RS-DDH gives Ga₂N₅Sc₂Y (I4/mmm, tetragonal) a calculated lowest direct bandgap of 0.926 eV. LAK gives AsCaPSi (I2₁2₁2₁, orthorhombic) a calculated lowest direct bandgap of 1.999 eV. HSE06+D3 predicts that Mo₂S₇TeW₂ (P3m1, trigonal) (uniaxial strain ε = +1.6% along [112̄0]) has a calculated lowest direct bandgap of 1.460 eV, a hole eff. mass (directional harmonic avg.) of 1.159 m₀, a strain energy per atom of 2.742 meV per atom and a uniaxial stress (tension positive) of 3.451 GPa. HLE16 predicts that CuPt-ordered Ga₀.₅Al₀.₅As (ε_biax = +0.75% in the (0001) plane) has a calculated lowest direct bandgap of 1.090 eV. HSE06 hybrid DFT gives the (1 0 0) surface of Al₂As₂In₃P₃ (Imm2, orthorhombic) (film thickness 8.2 Å) a calculated lowest direct bandgap of 1.975 eV. HSE06 hybrid DFT gives CdHgSeTe (Pmm2, orthorhombic) (ε_biax = +1% in the (010) plane) a calculated lowest direct bandgap of 0.404 eV. revM11 predicts that Y3ScO6 (R3) has a calculated lowest direct bandgap of 11.63 eV. revM11 gives Ca₂O₄Pt (Pbam, orthorhombic) a calculated lowest direct bandgap of 8.773 eV. HSE06 hybrid DFT gives delafossite AgAlO2 (R-3m) (-2.4% uniaxial strain along [1-100]) a calculated lowest direct bandgap of 4.139 eV, a strain energy per atom of 5.947 meV per atom and a uniaxial stress (tension positive) of -7.116 GPa. HSE06+D3 predicts that β-indium monoselenide (shear strain of +1.12% between the [112̄0] and [11̄00] directions) has a calculated lowest direct bandgap of 1.268 eV, a strain energy per atom of 0.275 meV per atom and a shear stress τ of 0.261 GPa. When unstrained InSe (P63/mmc) is measured, the band gap is 1.27 eV (300 K, optical absorption). M05-2X gives Cd₂Mg₄OSTe₄ (C2, monoclinic) a calculated lowest direct bandgap of 4.042 eV. HSE06 hybrid DFT predicts that Mg₂S₃TeZn₂ (P3m1, trigonal) (constrained to the Cd₂Zn₂S₃Te lattice) has a calculated lowest direct bandgap of 1.038 eV. r²SCAN+SOC predicts that CdMgSSe₂Zn (Cc, monoclinic) (+1.5% strain along [010], no Poisson relaxation) has a calculated lowest direct bandgap of 2.007 eV. DFT (PBEsol) gives Br₂Cl₄KMgSb (C2, monoclinic) a calculated lowest direct bandgap of 3.240 eV. SCAN gives Cd₃MgS₂Te₂ (P3m1, trigonal) a calculated lowest direct bandgap of 0.450 eV. r2SCAN meta-GGA predicts that ordered Ta₀.₅Nb₀.₅N (Pmm2, orthorhombic) has a calculated lowest direct bandgap of 0.899 eV. HSE06 hybrid DFT predicts that Cs2NiTeO6 (P-3m1) has a calculated lowest direct bandgap of 3.334 eV. B1WC gives rubidium hexabromostannate (I4/m, tetragonal) a calculated lowest direct bandgap of 2.467 eV. B1WC gives HfMgN₄TiZn (P2/m, monoclinic) a calculated lowest direct bandgap of 1.950 eV. WC gives the (0 1 0) surface of Ca₂O₄Zr (Pbam, orthorhombic) (film thickness 9.8 Å) a calculated lowest direct bandgap of 3.747 eV. DFT (PBEsol) gives Y4Se5S (P-1) a calculated lowest direct bandgap of 1.353 eV. HSE06 hybrid DFT predicts that magnesium selenide (R3m, rhombohedral) (uniaxial strain ε = +0.8% along [11̄00]) has a calculated lowest direct bandgap of 3.625 eV. Experimentally, unstrained MgSe (zincblende, F-43m) has a band gap of 4.0 eV. GW (G0W0 from HSE06) gives Ga2AlN3 (P3m1) (at 5 GPa) a calculated lowest direct bandgap of 4.400 eV. In experiments on Ga2AlN3 (alloy, P63mc), the band gap is 4.09 eV (film, photoluminescence peak). rVV10 gives Hf₂SSe₅Zr (P3m1, trigonal) (uniaxial strain ε = -1.5% along [112̄0]) a calculated lowest direct bandgap of 0.762 eV. HSE06 hybrid DFT predicts that AuBr₇Rb₂ (I4/mmm, tetragonal) has a calculated lowest direct bandgap of 2.222 eV and a hole eff. mass (directional harmonic avg.) of 0.779 m₀. rVV10 predicts that ordered AsSe₁.₅S₀.₅ (Cm, monoclinic) has a calculated lowest direct bandgap of 0.642 eV. HSE06 hybrid DFT gives cadmium ferrite (Imma, orthorhombic) a calculated lowest direct bandgap of 2.592 eV, a G_H of 66.11 GPa, a Young's modulus E in the Hill approximation of 176.4 GPa, a largest local magnetic moment (spin contribution) of 4.123 Bohr magnetons, a Poisson's ratio (Hill) of 0.334 and a longitudinal sound velocity v_l (polycrystalline) of 6.726 km/s. In the lab, CdFe2O4 (alloy, Fd-3m) shows a smallest direct gap of 2.1 eV (film, 130 nm, optical absorption). HSE06 hybrid DFT predicts that Cd₂Pb₃S₅ (I4/mmm, tetragonal) (ε_biax = -0.75% in the (100) plane) has a calculated lowest direct bandgap of 1.159 eV, a hole eff. mass (directional harmonic avg.) of 0.254 m₀, a strain energy per atom of 0.967 meV per atom and a mean in-plane stress σ_∥ (positive = tensile) of -0.859 GPa. GW (G0W0 from r²SCAN) gives Cs₃Te₄V (I4̄3m, cubic) a calculated lowest direct bandgap of 2.553 eV. GW (G0W0 from r²SCAN) gives Ga₂O₆Sr₃ (I4/mmm, tetragonal) a calculated lowest direct bandgap of 3.803 eV. BEEF-vdW gives Au₂BrClI₄ (Pm, monoclinic) (constrained to the Cu₂I₄BrCl lattice) a calculated lowest direct bandgap of 0.920 eV. DFT (PBEsol) predicts that GeO₈SiSn₂ (Cmmm, orthorhombic) has a calculated lowest direct bandgap of 1.426 eV.